According to HISS, the (110) CsPSSe₂ surface [Immm] (22.7 Å film) has a surface electron affinity (EA) of 2.92 eV.
At the HSE06@PBE level, the (010) ordered Ge₀.₅Si₀.₅O₂ surface [Pc] (21.2 Å film) shows a surface electron affinity (EA) of 4.45 eV.
At the r2SCAN level, the (311) LaOS surface [Cmce] (O₂S termination above La₄S₂, from the bulk band edges) shows a surface electron affinity (EA) of 2.59 eV.
According to r2SCAN, the (100) CuK₂F₄ surface [Cmce] (F termination above K, from the bulk band edges) has a surface electron affinity (EA) of 2.77 eV.
According to HSE06, the (100) surface of TmNiBi [F-43m] (ending in Ni over TmBi, from the bulk band edges) (remark: 4f levels left out) has a surface electron affinity (EA) of 3.37 eV.
According to HSE06, the (110) surface of Cs2SnI6 [Fm-3m] (ending in half a plane of I over Cs2SnI2, from the bulk band edges) has a surface electron affinity (EA) of 5.79 eV.
At the r2SCAN level, the (100) BiYO₃ surface [Pnma] (2 O termination above O, from the bulk band edges) shows a surface electron affinity (EA) of 2.55 eV.
At the r2SCAN level, the (010) wurtzite-stannite MnCu₂SiS₄ surface (2 S termination above 2 Cu, from the bulk band edges) shows a surface electron affinity (EA) of 3.63 eV.
According to r2SCAN+rVV10, the (33-1) surface of Mg2MnTe3 [Cc] (ending in Mg2MnTe3 over Mg2MnTe3, from the bulk band edges) has a surface electron affinity (EA) of 3.42 eV.
According to HSE06, the (001) GaCd₂CuTe₄ surface [I-42m] (half a layer of Cd termination above 2 Te, from the bulk band edges) has a surface electron affinity (EA) of 3.71 eV.
According to HSE06, the (001) IrSr₂O₅ surface [Pnma] (SrO termination above 2 O, from the bulk band edges) has a surface electron affinity (EA) of 2.71 eV.
According to r2SCAN, the (10-10) surface of hexagonal La(OH)3 [P63/m] (ending in O over 2 H, from the bulk band edges) has a surface electron affinity (EA) of 1.45 eV.
At the r2SCAN level, the (100) cubic double perovskite GaSr₂SbO₆ surface (GaSbO₄ termination above Sr₂O₂, from the bulk band edges) shows a surface electron affinity (EA) of 4.16 eV.
According to rVV10, a sheet of SiS2 (two layers, parallel, S over S) has an electron affinity (EA) of 5.34 eV.
At the r2SCAN+rVV10 level, the (0001) K₃P surface [P6₃/mmc] (K termination above KP, from the bulk band edges) shows a surface electron affinity (EA) of 1.57 eV.
According to r2SCAN, the (110) surface of YMoN3 [Pmc21] (12.1 Å film) has a surface electron affinity (EA) of 4.55 eV.
At the r2SCAN+rVV10 level, the (10-11) CaBa₂Te₃ surface [P-3m1] (half a layer of Te termination above Ba, Te and Ca, from the bulk band edges) shows a surface electron affinity (EA) of 3.03 eV.
According to r2SCAN+U, the (0001) surface of BaMnIrO6 [P312] (ending in half a plane of Ba over 3 O, from the bulk band edges) has a surface electron affinity (EA) of 2.51 eV.
At the PBEsol level, the (11-20) PuCaO₄ surface [R-3m] (3.8 Å film) shows a surface electron affinity (EA) of 3.91 eV.
At the HSE06+D3 level, a 2D sheet of Ga₂InTe₂Se [Cm] (2 layers) shows a surface electron affinity (EA) of 3.56 eV.
According to HSE06, the (001) GaCsCl₄ surface [Pnma] (Cl termination above Cl and CsCl₂, from the bulk band edges) has a surface electron affinity (EA) of 2.65 eV.
According to r2SCAN+rVV10, the (100) surface of herzenbergite (SnS) (Sn termination above S, from the bulk band edges) has a surface electron affinity (EA) of 3.60 eV. In the lab, the (100) surface of SnS (Pnma) shows a surface electron affinity of 3.78 eV (orthorhombic (GeS-type, Pnma), (100) face, photoemission plus optical absorption).
According to r2SCAN+U, the (110) VBaAs₂O₈ surface [P2₁/c] (Ba termination above O, from the bulk band edges) has a surface electron affinity (EA) of 3.26 eV.
According to r2SCAN, the (010) HgCuSI surface [Pna2₁] (12.5 Å film) has a surface electron affinity (EA) of 4.19 eV.